Computed values

With r2SCAN+rVV10, we obtain for CrSeS (No. 186) (T = 300 K) a cubic-to-harmonic force ratio in percent at classical thermal displacements of 16, a Γ_4ph as a percentage of Γ_total for heat-carrying phonons of 4 and a coherences' conductivity κC as a percentage of total lattice thermal conductivity of 0.00.

With r2SCAN, we obtain for GaTaO4 (No. 30) a mean onsite force constant of the gallium atoms of 239 N/m, a mean onsite force constant of the tantalum atoms of 540 N/m and a mean onsite force constant of the oxygen atoms of 246 N/m.

With r2SCAN with spin–orbit coupling, we obtain for mobile electrons in ordered Sn0.25Ge0.5Si0.25 (No. 122) (remark: The undoped crystal's own electrons and holes change the coefficient by 10 μV/K or more up to 10¹⁸ per cm³ at 600 K and up to 10¹⁹ at 900 K, and the second set's often at heavier doping and lower temperature too. Those values hang on the gap, and on giving electrons and holes the same relaxation time. r2SCAN usually makes a gap too narrow. HSE06 gives these bands a gap of 0.92 eV) a Seebeck coefficient at 900 K and a carrier concentration of 1e+18 cm⁻³ of -262 uV/K, a Seebeck coefficient at 900 K and a carrier concentration of 1e+19 cm⁻³ of -424 uV/K, a Seebeck coefficient at 900 K and a carrier concentration of 1e+20 cm⁻³ of -260 uV/K and a Seebeck coefficient at 900 K and a carrier concentration of 1e+21 cm⁻³ of -112 uV/K.

With r2SCAN+U, we obtain for olivine MnFeSiO4 (T = 300 K) a lattice contribution to the thermal conductivity parallel to a of 2.3 W/(m·K), a lattice thermal conductivity along the b axis of 4.8 W/(m·K) and a κph ∥ c of 4.4 W/(m·K).

Calculations on a S vacancy defect in Se2S (No. 5) with r2SCAN+rVV10 with HSE06 band edges (remark: From another starting structure this defect rearranged the whole cell, so a lower form exists, its energies are upper limits, and its levels may be wrong) yield a ZPL energy for electron capture by the 0 charge state of 1.17 eV, a Franck–Condon shift for electron capture at charge 0 of 0.29 eV, a peak photon energy emitted if electron capture by the 0 charge state is radiative of 0.88 eV and a full width at half maximum of the emission band at room temperature for electron capture at charge 0 of 0.29 eV.

Calculations on Ba8RhPtAg2 (No. 10) with r2SCAN yield a product of resistivity and electron mean free path along the least favourable axis of 64.1 ×10⁻¹⁶ Ω m².

Calculations on GdPuH2I4 (No. 187) with HSE06 yield a theoretical direct gap Eg^dir of 2.98 eV.

In experiments on Sb2Te3 (R-3m), the volume is 31.97 Å³/atom (302 K, diffraction). With PET-OMATPES (a learned potential that was trained on r2SCAN), at its own relaxed structure and not DFT's, we obtain for rhombohedral Sb2Te3 (R-3m) an atomic volume of 33.9 A^3/atom.

Calculations on P on the Si site neighboring Hf on the Si site in beta-Si3N4 (No. 176) with PBE0 (remark: some electrons of Hf_Si–P_Si(-5) may be the host's own; Hf_Si–P_Si(-5) may not be converged; some electrons of Hf_Si(-2) may be the host's own; some electrons of P_Si(-3) may be the host's own) yield an association energy ((Hf_Si-P_Si)′′′′′ formed from Hf_Si′′ + P_Si′′′, positive if bound) of 0.65 eV.

Calculations on TiAl (No. 63) with r2SCAN yield a mean Bader atomic volume of titanium of 13.0 Å3 and a mean Bader atomic volume of aluminum of 19.7 Å3.

With r2SCAN+rVV10, we obtain for 3R-TaSe2 a net magnetization of 0.00 μ_B/atom.

Calculations on Ge3SeTe2 (P3m1) (-1.2% biaxial strain in the (0001) plane) with PET-OMat-S (machine-learned potential) yield a minimum optical phonon frequency ω_min at the Γ point (imaginary modes negative) of 51.30 cm^-1.